EuCdGeSe4 (Ama2): calculated and measured properties

Band gap: calculated: PBEsol 0.11 eV; HSE06 1.88 eV; BLYP 0.14 eV; PBE 0.13 eV; HISS, on the r²SCAN+rVV10 structure 2.13 eV; revPBE 0.16 eV; B3LYP, on the r²SCAN+rVV10 structure 1.71 eV; r²SCAN+D4 0.18 eV; r²SCAN0 2.90 eV; r2SCAN 0.20 eV; PBE+D3 0.12 eV; BEEF-vdW 0.21 eV; PBE0 2.59 eV; LDA 0.09 eV | lab: 2.25 eV